Q: What does DFT (LDA) give for Ag2TaTi (space group P-6m2) (remark: doubtful: the average over energy may be far from the value at the Fermi level itself, and can even change the other way)?
A: The density of states within about 0.2 eV of the Fermi level is 0.983 states/eV per atom.

Task: estimate the DFT-r2SCAN result for GaScS3 (space group Pmn2_1).
Answer: density 3.24 g/cm³, energy above competing phases 2 meV/atom and cohesive energy 4.65 eV/atom

Q: What does DFT-PBEsol give for AlMoWCu (space group F-43m)?
A: The bulk modulus is 209 GPa.

Q: What does PET-MAD-S 1.6 (machine-learned potential) give for Zr4HgGeC2 (space group P-6m2)?
A: The lowest optical phonon at the zone centre (negative if imaginary) is 58.54 cm⁻¹.

Q: What does optB88-vdW give for B2 MgAg (space group Pm-3m)?
A: The elastic constant C44 is 48.56 GPa, the Drude plasma energy (mean over directions) is 8.481 eV, the resistivity times mean free path, ρλ (mean over directions) is 9.204 10⁻¹⁶ Ω m², the Poisson's ratio (Hill average) is 0.317, the longitudinal speed of sound in a polycrystal is 4.180 km/s and the transverse speed of sound in a polycrystal is 2.164 km/s.
In experiments on it, the C44 is 47.55 GPa (single crystal, 300 K, ultrasonic pulse-echo).

Q: What does SevenNet-l3i5 (machine-learned potential) give for Co4GeSi3 (space group P21)?
A: The lowest optical phonon at the zone centre (negative if imaginary) is 109.6 cm⁻¹.

Q: What does PBE+D3(BJ) give for a sheet of AsI3 (space group P-31m) (1 layer)?
A: The cleavage energy is 0.21 J/m2.

Q: What does DFT-PBEsol give for SnSi3 (space group R3m) (lattice parameters set to GeSi3 values)?
A: The density of states within about 0.2 eV of the Fermi level is 0.088 states/eV per atom.

Q: What does HSE06@PBE give for hexagonal ZnS (-3% strain applied along the [0001] axis)?
A: The calculated band gap is 3.53 eV.
Measurements on unstrained ZnS (2H, P63mc) find a band gap of 3.91 eV (2 K, gap at Gamma).

Task: estimate the DFT (LDA) result for NaSbF6 (space group Fm-3m) (-1.5% strain applied along the [111] axis).
Answer: volume 17.3 Å³/atom
As measured, unstrained NaSbF6 (Fm-3m) has a volume of 17.13 Å³/atom (diffraction).

Task: estimate the r²SCAN+rVV10, for the best-conducting or the mean polarisation result for Hg3PdBa4 (space group Im-3m).
Answer: energy of the lowest plasmon for the best-conducting or the mean polarisation 3.94 eV

Task: estimate the PET-OMAD-S (machine-learned potential) result for TaHfB4 (space group Pmmm).
Answer: shear modulus (Hill average) 202.8 GPa, Young's modulus (Hill average) 478.7 GPa, highest zone-centre vibration of the computed cell 798.9 cm⁻¹, energy of mixing from HfB2 and TaB2 in the P6/mmm structure -17.24 meV/atom, Poisson's ratio (Hill average) 0.180 and longitudinal speed of sound in a polycrystal 6.597 km/s

Q: What does DFT-HSE06 give for MoBi2O6 (space group Fmm2) (remark: without LO-TO splitting)?
A: The highest zone-center phonon frequency is 873 cm-1.
Experimentally, MoBi2O6 (gamma, Pca21) has a highest zone-centre phonon of 853 cm⁻¹ (powder, Raman).

Q: What does r²SCAN+rVV10 give for PdSe5 (space group P-1)?
A: The net magnetic moment is 0.00 μB/atom.

Q: What does r²SCAN+D3(BJ)-ATM give for RbTaO3 (space group R3m)?
A: The calculated smallest direct gap is 3.475 eV.

Q: What does DFT (LDA) give for Zn2STe (space group P3m1) (pressurized to 0.5 GPa)?
A: The hole mass (harmonic mean over directions) is 0.251 m_e.

Task: estimate the DFT-PBE result for CrCl3 (space group R-3).
Answer: density 2.45 g/cm³, energy above competing phases -205 meV/atom and cohesive energy 3.29 eV/atom
Experiment gives CrCl3 (hexagonal) a density of 2.87 g/cm³ (298 K). Experiment gives CrCl3 (phase not stated) a cohesive energy of 3.19 eV per atom (heats of formation).

Task: estimate the DFT-r2SCAN result for AlN (-0.75% (0001) biaxial strain).
Answer: calculated band gap 4.83 eV
As measured, unstrained AlN (hexagonal, P63mc) has a band gap of 6.0 eV.

Task: estimate the DFT-HSE06 result for Ga2NaH7 (space group P2_1/c).
Answer: calculated least direct gap 6.01 eV

Q: What does PBE+rVV10L give for NiAs-type PdSb (+2% (0001) biaxial strain)?
A: The density of states within about 0.2 eV of the Fermi level is 0.507 states/eV per atom, the mean Fermi velocity is 7.480 10⁵ m/s, the energy relative to the unstrained cell is 8.217 meV/atom and the mean in-plane stress, positive in tension is 3.006 GPa.

Task: estimate the DFT-r2SCAN result for Co4NiRh (space group P21/m).
Answer: formation energy 0.00 eV/atom

Q: What does DFT-r2SCAN give for RhNbSb (space group Pnma)?
A: The volume is 17.8 Å³/atom.

Q: What does DFT-r2SCAN give for Ru2B3 (space group P6_3/mmc)?
A: The volume is 9.3 Å³/atom.
Experiment gives it a volume of 9.36 Å³/atom (diffraction).

Task: estimate the PW91 result for B1 ZrC (pressurized to 16 GPa).
Answer: density of states within about 0.2 eV of the Fermi level 0.145 states/eV per atom